First-principles data

Co1 Ga5 Yb1 (space group P4/mmm, #123)
functional: r²SCAN
dν/dP of the highest-wavenumber mode: 5.3 cm-1/GPa
Grueneisen coefficient of the highest-lying vibrational mode: 1.92
lowest Grüneisen parameter among modes from 50 cm-1 upward: 1.11
B0: 92 GPa

C32H34N2O2S2 (space group P-1, #2)
functional: mTASK
remark: doubtful
effective mass of electrons: 3.43 m_0

Cl1 Cu1 O2 Pb1 (space group Cmcm, #63)
functional: r2SCAN shifted to the HSE06 gap
static refractive index n(0): 2.45
electronic part of the relative permittivity (εel): 6.01
real part of the complex refractive index at 589 nm: 3.02
optical anisotropy Δn in the long-wavelength limit: 0.619
589 nm birefringence: 1.301
direct optical absorption onset E_onset at 1 μm⁻¹: 2.03 eV

orthorhombic SiP2 (space group Pnma, #62), temp. 300 K
functional: r2SCAN+rVV10
frequency below which phonons contribute 50% of κL: 85 cm-1
frequency below which phonons contribute 90% of κL: 188 cm-1

rhombohedral LaNiO3
functional: HSE
computed spin-resolved band gap (one channel): 3.72 eV

Ge1 Ni2 O4 (space group Fd-3m, #227), +1% isotropic strain within the (001) plane
functional: HSE
theoretical density: 5.991 g/cc
mean nearest-neighbour distance: 1.858 Å
shortest Ni–X distance (X in the first shell): 2.051 Å
longest Ni bond length in the first coordination shell: 2.078 Å
ε⊥ (normal to the (001) plane): -0.949 %

Td-WSe2
functional: rVV10
remark: without LO-TO splitting
ω_max(Γ): 281 cm-1
observed: WSe2 (P63/mmc): highest zone-centre phonon 310 cm⁻¹ (resonant Raman scattering)

Mn1 Ni6 Rh1 (space group P4/mmm, #123)
functional: r²SCAN
μ_0M_s: 1.21 T
DOS spin polarization at EF: -69 %

kesterite-type Cu2ZnSnSe4, Sb_Sn
functional: r2SCAN with HSE06 band edges
number of unpaired electrons in the +1 charge state: 0.00
number of unpaired electrons in the 0 charge state: 1

K1 P1 Se5 Ti1 (space group C2/m, #12)
functional: r2SCAN+rVV10
cell volume per atom: 27.5 Å³/atom

Ca1 Mg1 Sr4 (space group C2/c, #15)
functional: r²SCAN
plasma frequency: 1.98 eV
Fermi-surface rms average of vF: 2.62 ×10⁵ m/s
product of electrical resistivity ρ and carrier mean free path λ: 35.8 ×10⁻¹⁶ Ω m²
minimum plasma frequency: 1.64 eV
largest principal plasma frequency: 2.36 eV
best-axis ρλ: 26.1 ×10⁻¹⁶ Ω m²

Cu1 O2 Rb3 (space group P2_1/c, #14)
functional: HSE
electronic part of the relative permittivity (εel): 2.98
refraction index: 1.73
birefringence δ: 0.014
optical reflectivity at photon energies below Eg: 0.071
clamped-ion polarisability: 13.5 Å³ per formula unit

In2 Na3 Ni1 O6 (space group C2/m, #12)
functional: r2SCAN+U
modulus of the indium nuclear quadrupole coupling e²Qq/h: 115 MHz
highest In NQR frequency: 18.1 MHz

3R-MoSeS (space group R3m)
functional: r2SCAN and r2SCAN+rVV10
max. EO coefficient rij: 3.56 pm/V
max. electro-optic FOM (n³r): 59.1 pm/V
maximum n³r/ε with ε along the applied field: 9.00 pm/V

Cl6 Fe1 Mo1 (space group P-31c, #163)
functional: r2SCAN + SOC
anisotropy constant K: 0.11 MJ/m³
magnetic anisotropy ΔE: 0.066 meV per magnetic atom

Zn2CoO4 (space group P4122)
functional: r2SCAN+U and HSE06
low-frequency dielectric constant: 12.2

Ca2 O4 Sn1 (space group Pbam, #55)
functional: Boltzmann equation in the hybrid HSE06
κC/(κP + κC) at 300 K (phonon BTE, HSE06): 3.73 %
maximum-to-minimum directional phonon thermal conductivity ratio at 300 K from HSE06: 1.99
smallest principal value of the lattice thermal conductivity tensor at 300 K (HSE06): 8.00 W/(m·K)
mode-averaged phonon linewidth normalized by frequency at 300 K with the HSE06 hybrid functional: 1.6 %
direction-averaged lattice thermal conductivity κ_lat at 300 K from the HSE06 phonon BTE: 10.72 W/(m·K)

Fe2 Rh3 Sn1 (space group Cmmm, #65)
functional: r²SCAN
computed energy gap: 0.00 eV

R-3m AgScO2(01-12) on Imma Ca3GeO(121)
functional: r2SCAN+rVV10
interfacial work of separation: 1.65 J m-2
shortest film–substrate distance: 2.24 Å
interface dipole potential step ΔV: 0.82 eV

Na6Sr3P4S16 (space group R3m)
functional: r²SCAN
distance to the convex hull: 3 meV/atom
atomization energy per atom: 3.73 eV/atom
theoretical density: 2.57 g/cc

S3 Te1 Zr2 (space group C2/m, #12)
functional: r2SCAN + SOC
remark: The undoped crystal's own electrons and holes change the coefficient by 10 μV/K or more up to 10¹⁹ per cm³ at 300 K, up to 10²⁰ at 600 K and up to 10²⁰ at 900 K, and the second set's often at heavier doping and lower temperature too. Those values hang on the gap, and on giving electrons and holes the same relaxation time. r2SCAN usually makes a gap too narrow. HSE06 gives these bands a gap of 0.39 eV
S_undoped(300 K) with DOS scattering: 223 μV K⁻¹
S_undoped(600 K) with DOS scattering: 166 μV K⁻¹
S_undoped(900 K) with DOS scattering: 136 μV K⁻¹

Au11 Mg1 (space group Cmmm, #65)
functional: r²SCAN
absorptive part ε2 of the interband dielectric function averaged from 800 to 2500 nm: 23

SrAu4Cd2 (space group I4/mmm)
functional: r²SCAN
plasma energy ħω_p along a: 5.5 eV
c-axis plasma frequency: 5.1 eV

Al8 Lu1 Mn4 (space group I4/mmm, #139), neutral V_Lu, Lu-rich regime
functional: r²SCAN
formation energy: 3.70 eV